First-principles data

In the lab, GaTaO4 (P2/c) shows a band gap of 4.61 eV (powder, diffuse reflectance). Calculations on GaTaO4 (C2/m) with WC yield a theoretical bandgap of 4.15 eV.